Experimental results

| formula | value [kJ/mol], lab-measured |
|---|---|
| Ti (P63/mmc): Activation enthalpy of vacancy-mediated self-diffusion in hcp α-Ti perpendicular to the c axis, i.e. the sum of the Ti vacancy's formation and migration enthalpies; uncertainty 2 kJ/mol | 303 |
| CdS (P63mc, powder, 298 K): Enthalpy of the transition of CdS from wurtzite (greenockite) to zinc blende (hawleyite) at 298 K, per mole of CdS (positive means zinc blende lies higher; uncertainty 2.51 kJ/mol, so zero within error) | 1.14 |